DFT results

At the a hybrid's calculation of manganese's light (HSE06 ΔSCF on r2SCAN+U's structure, scaled to measurement) level, Be1 Cd1 S2 (Pna2<sub>1</sub>) shows a luminescence energy of divalent manganese of 2.157 eV.
At the vdW-DF3-opt2 level, rutile (titanium dioxide) shows a theoretical E<sub>gap</sub> of 1.83 eV. In experiments on it, the band gap is 3.0 eV (rutile).
At the r2SCAN level, BiO2 (C2/c) shows a volume of 14.3 Å³ per atom. As measured, it has a volume of 13.98 Å³/atom (diffraction).
At the r2SCAN+rVV10 level, Tl2Zn3F8 (C2/m) shows a crystallographic density D<sub>x</sub> of 6.09 g cm⁻³, a ΔE vs. competing phases of 54 meV per atom and a crystal binding energy relative to isolated atoms of 3.68 eV/atom.
At the r2SCAN shifted to the HSE06 gap level, Bi2 Eu1 I1 O4 (P4/mmm) shows a RI (long-wavelength limit) of 2.32, a clamped-ion dielectric permittivity ε(∞) of 5.38, a refractive index at a wavelength of 589 nm of 2.46, an optical birefringence (λ → ∞) of 0.092, a birefringence at 589 nm of 0.135 and a direct optical absorption onset E<sub>onset</sub> at 1 μm⁻¹ of 2.20 eV.
At the r2SCAN level, Ag2 Ca1 Mg5 (Immm) (remark: metallic, and in good metals electrons carry most of the heat) shows a B/G of 2.60, a longitudinal speed of sound of 4.35 km s⁻¹, a shear-wave speed c<sub>s</sub> of 2.19 km s⁻¹, an average sound velocity of 2.46 km s⁻¹, a Debye temperature of 256 K and a minimum lattice thermal conductivity κ<sub>min</sub> of 0.59 W m-1 K-1.
According to r2SCAN + SOC, Nb2 Ru3 Si2 (R3m) (remark: The undoped crystal's own electrons and holes change the coefficient by 10 μV/K or more up to 10¹⁸ per cm³ at 300 K, up to 10²⁰ at 600 K and up to 10²⁰ at 900 K, and the second set's often at heavier doping and lower temperature too. Those values, of which some even have their sign reversed, hang on the gap, and on giving electrons and holes the same relaxation time. HSE06 gives these bands a gap of 0.65 eV) has an intrinsic electrical conductivity in the a direction divided by the relaxation time at 300 K of 0.045 ×10¹⁸ per Ω m s, an intrinsic electrical conductivity in the a direction divided by the relaxation time at 600 K of 1.1 ×10¹⁸ per Ω m s, an intrinsic electrical conductivity in the a direction divided by the relaxation time at 900 K of 4.0 ×10¹⁸ per Ω m s, an intrinsic c-axis conductivity normalised by the relaxation time τ at 300 K of 0.037 ×10¹⁸ per Ω m s, an intrinsic c-axis conductivity normalised by the relaxation time τ at 600 K of 0.97 ×10¹⁸ per Ω m s and an intrinsic c-axis conductivity normalised by the relaxation time τ at 900 K of 4.0 ×10¹⁸ per Ω m s.
According to r2SCAN, Cs3RbCu2F9 (P-3m1) has a n(F 2p) per atom summed over filled states of 5.7 and a F 2p-band center vs. VBM (occupied states) of -3.05 eV.
According to PBEsol+D3(BJ), Ba3InSb2O9 (P-3m1) has a density of states N(E) averaged over approximately E<sub>F</sub> ± 0.4 eV of 0.056 states/eV per atom.
At the r2SCAN+rVV10 with HSE06 band edges level, NbBO<sub>4</sub>(110) covered by LiF(100) shows a valence band offset ΔE<sub>v</sub> (positive if lower in NbBO<sub>4</sub>) of -1.10 eV and a conduction band offset ΔE<sub>c</sub> (positive if lower in NbBO<sub>4</sub>) of 6.44 eV.
According to HSE06 + SOC, p-type carriers in F7 K3 N2 O6 Sb2 (C2/m) (remark: The holes are so heavy that they may hop rather than move in bands, which the calculation assumes) has a highest power factor normalised by the relaxation time at 300 K of 7.9 ×10¹⁰ W/(m K² s), a highest power factor normalised by the relaxation time at 600 K of 7.4 ×10¹⁰ W/(m K² s) and a highest power factor normalised by the relaxation time at 900 K of 7.5 ×10¹⁰ W/(m K² s).
At the HSE06 level, HfZrPd12In2 (I4/mmm) shows a density of states N(E) averaged over approximately E<sub>F</sub> ± 0.4 eV of 0.197 states/eV per atom and an enthalpy of mixing ΔH<sub>mix</sub> from the P4/mmm end members HfPd<sub>6</sub>In and ZrPd<sub>6</sub>In of -0.084 meV per atom.
At the r2SCAN level, Au1 Ga2 (Fm-3m) shows a vibrational free energy at 50 K of 21 meV per atom, a vibrational free energy at 100 K of 14 meV per atom, a vibrational free energy at 200 K of -13 meV per atom, a vibrational free energy at 298 K of -51 meV per atom, a vibrational free energy at 600 K of -213 meV per atom and a vibrational free energy at 1000 K of -488 meV per atom.
At the HSE06 + SOC level, p-type carriers in C<sub>6</sub>H<sub>15</sub>NO<sub>8</sub> (P2<sub>1</sub>) (remark: The holes are so heavy that they may hop rather than move in bands, which the calculation assumes) shows a Seebeck coefficient (1e+18 cm⁻³ doping, 600 K) of 776 μV K⁻¹, a Seebeck coefficient (1e+19 cm⁻³ doping, 600 K) of 577 μV K⁻¹, a Seebeck coefficient (1e+20 cm⁻³ doping, 600 K) of 378 μV K⁻¹ and a Seebeck coefficient (1e+21 cm⁻³ doping, 600 K) of 173 μV K⁻¹.
According to r2SCAN+rVV10, Ba2 Pa1 Pm1 S6 (P2<sub>1</sub>/c) (remark: 4f levels left out) has an E<sub>hull</sub> of 0.0 meV per atom and a crystallographic density D<sub>x</sub> of 4.95 g cm⁻³.
At the r2SCAN with HSE06 band edges level, N on O's site in Ca4LaO(BO3)3 (Cm) (site 4b at 0.32 0.27 0.95) shows a PL FWHM (300 K, electron capture, initial charge 0) of 0.79 eV.